DFT results

We ran r2SCAN on Cs2Li3InS4 in P4_222 and found that its formation energy is -1.41 eV atom⁻¹.
When Ba2FeSbO6 in Fm-3m is calculated with r2SCAN, the calculated density is 6.83 g cm⁻³, the decomposition energy ΔE_d (compound minus competing phases) is -50 meV/atom and the crystal binding energy relative to isolated atoms is 5.19 eV atom⁻¹.
We ran HSE06, on the structure from r2SCAN, of the electrons alone, at long wavelengths on SrBe2N2 in I4/mcm and found that its n (HSE06) is 2.118 and its HSE06-calculated refractive-index anisotropy Δn is 0.015.
When KNiO2 in C2/m is calculated with r2SCAN+rVV10 (remark: the magnetic order is undecided), the max. atomic moment is 0.85 μ_B, the μ_0M is 0.25 T and the energetic preference for ferromagnetism over the lowest-lying alternative ordering is 0.0 meV per magnetic atom.
When Ge2O in P-3m1 is calculated with PBEsol, the electronic DOS in a window of about ±0.2 eV centered on the Fermi energy is 0.360 states/eV per atom, the mean carrier speed at the Fermi energy is 9.741 10⁵ m/s, the polarization-averaged intraband plasma energy is 8.556 eV, the ħω_p,ab is 9.212 eV, the Drude plasma frequency for light polarized along c is 7.066 eV and the directionally averaged resistivity–mean free path product is 7.435 10⁻¹⁶ Ω m².
We ran VASP (PBE, rigid bands) on H|Si1Ge2|CH3 at −2.5% strain with 12×10¹² electrons per cm² and found that its Stark shift ΔE_g is -95 meV, its gate voltage V_g is 2.27 V and its capacitive effective thickness is 1.72 nm.
When TaPO2N2 in Cc is calculated with r2SCAN+rVV10, the calculated density is 8.18 g cm⁻³, the decomposition energy ΔE_d (compound minus competing phases) is 171 meV/atom and the crystal binding energy relative to isolated atoms is 6.19 eV atom⁻¹.
When α-anhydrous beryllium sulfate (+2% (001) biaxial strain) is calculated with SevenNet-l3i5 (machine-learned potential), the cell volume per atom is 12.8 Å3/atom. Experiment gives unstrained BeSO4 (I-4) a volume of 11.59 Å³/atom (diffraction).